orthorhombic K2AuAs (Cmcm, no. 63) | r2SCAN+rVV10 | shortest Au–As bond length 2.50 Å | shortest K–As bond length 3.33 Å
orthorhombic Ba2LaAuO4(O2) (Pmc21, no. 26) | DFT-r2SCAN | V/N 17 Å³/atom
triclinic C14H12Cl6Si2 (P-1, no. 2) | rVV10 (remark: doubtful: the cell isn't fully relaxed) | V/N 13 Å³/atom [observed: volume 13.78 Å³/atom (293 K, diffraction)]
monoclinic Na2YBiTe3Se (Pm, no. 6), +1% biaxial strain in the (010) plane | DFT-r2SCAN | maximum first-shell bond length around bismuth 3.178 Å | lattice strain Δd/d_0 of the (010) planes -0.510 %
orthorhombic ZnWO3F2 (Cmcm, no. 63) | DFT-r2SCAN | electron effective mass m* 1.40 m₀
monoclinic NaCrSi2O6 (C2/c, no. 15), at 600 K | r2SCAN+U | phonon thermal conductivity along the a axis 4.0 W/mK | κ_ph ∥ b 4.1 W/mK | phonon thermal conductivity parallel to c 6.2 W/mK
Ge3As2P (C2/m) | r2SCAN+rVV10 | orientationally averaged coefficient of linear thermal expansion α_L at 300 K from fully quasiharmonic r²SCAN calculations 7.0 ×10⁻⁶ K⁻¹ | absolute ratio of negative- to positive-Grüneisen mode contributions to thermal expansion at 300 K, calculated with r²SCAN 4 % | maximum coefficient of linear thermal expansion in any direction at 300 K (r2SCAN) 8.9 ×10⁻⁶ K⁻¹ | r²SCAN coefficient of thermal expansion along the direction of lowest expansion at 300 K 5.0 ×10⁻⁶ K⁻¹ | minimum axial CTE at 300 K (r2SCAN+vdW) 5.0 ×10⁻⁶ K⁻¹
orthorhombic PtAu2Fe4 (Cmmm, no. 65) | DFT-PBEsol | magnetization M 1.6 μ_B/atom
tetragonal Ta2MnPd9 (I4/mmm, no. 139), -2.4% uniaxial strain along [100] | DFT-PBEsol (remark: not the ground state) | density of states N(E) averaged over approximately E_F ± 0.4 eV 0.501 states/eV per atom | spin polarization near the Fermi level 5.46 % | highest spin moment of any atom 4.164 μ_B | ΔE vs. the undeformed cell 8.049 meV atom⁻¹ | uniaxial stress (tension positive) -7.532 GPa
tetragonal SrRu2SiP (I4mm, no. 107) | PBEsol+DMFT | maximum PM-phase persistent d-shell moment 0.057 μ_B | maximum instantaneous local moment of a d shell 1.405 μ_B | mass enhancement m*/m 1.091
ZrCrGe (Pnma) | DFT-r2SCAN | N_4d(E_F) of Zr in states/(eV·Zr atom) 0.88 | N_3d(E_F) of Cr in states/(eV·Cr atom) 0.64 | N_4s(E_F) of Ge in states/(eV·Ge atom) 0.013 | N_4p(E_F) of Ge in states/(eV·Ge atom) 0.17
VPt8Zn2 (C2/m) | DFT-r2SCAN | magnetization M 0.0 μ_B/atom